Calculated properties

formula	space group	system	experiment	theory	volume [Å³/atom]
KEuS2	R-3m	-	volume 26.45 Å³/atom (302 K, diffraction)	r2SCAN+rVV10	26.9
RuAl₂	P4/mmm, #123	-	-	PBEsol	16.6
ZrRuCl₆	P31m, #157	-	-	vdW-DF2	25.5
LaCuGa6	P4/mmm	-	-	HSE03	18.9
Nb₄Ru₅Ir	P1̄, #2	-	-	r²SCAN	15.4
Ag₆S₂F₃	P1̄, #2	-	-	r²SCAN	17.2
Zr₃TiAs₄	P3m1, #156	-	-	HSE06	19.4
InNb₄S₈	F4̄3m, #216	-	-	r²SCAN	20.3
Sr₃CaO₄	Pm3̄m, #221	+1% [001] uniaxial strain	-	LDA	15.6
Al6P3AsSb2	P3m1	+1% uniaxial strain along [0001]	-	r²SCAN	23.8
NiAs-type IrSn	P6₃/mmc, #194	under 1.5 GPa pressure	IrSn (P63/mmc) at ambient pressure: volume 19.05 Å³/atom (diffraction)	optB86b-vdW	19.4
Ba₃MgAu₃	C2/m, #12	-	-	r²SCAN	32.2
CuCdF₄	I4/mcm, #140	-	volume 12.21 Å³/atom (293 K, diffraction)	r2SCAN+U	12.2
LiZrPdAl	P4̄3m, #215	-	-	r²SCAN	16.1
CaIr4In2Ge4	I-42m	-	-	r²SCAN	19.0
PbHgTe2	P4/mmm	-	-	PBEsol	28.8
Ba₆Au₃Sb	P2₁/m, #11	-	-	r²SCAN	42.5
t-ZrO₂	-	-	volume 11.13 Å³/atom (diffraction)	PBEsol+SOC	11.1
Zn3In2O6	R3m	-1.5% biaxial strain in the (0001) plane	-	PBEsol	12.5
Ca₂ScAuS₆	Fm3̄m, #225	-	-	PET-OMat-S (machine-learned potential)	22.9
K₃FeNp₂O₉	P3̄m1, #164	-	-	r²SCAN	13.9
AgAlO₂	I4̄2d, #122	-	AgAlO2 (P63/mmc): volume 11.09 Å³/atom (diffraction)	PBEsol	12.5
MnIr₈	I4/mmm, #139	-	-	r²SCAN	14.1
TaNbMo₂	Cmm2, #35	-	-	r²SCAN	16.7